Computed values

| formula | space group | system | experiment | functional | E_g (DMFT, paramagnetic) [eV] | largest screened local moment along one axis from paramagnetic DMFT [Bohr magnetons] | maximum DMFT instantaneous local moment √⟨m_z²⟩ [Bohr magnetons] |
|---|---|---|---|---|---|---|---|
| 4H-SrMnO3 | P63/mmc | double counting: following, kelvin: 600 | SrMnO3 (4H hexagonal perovskite, P63/mmc): band gap = 2.5 eV (film, UV-Vis transmission) | PBEsol+DMFT at 600 K, paramagnetic | 2.1 | 2.9 | 3.11 |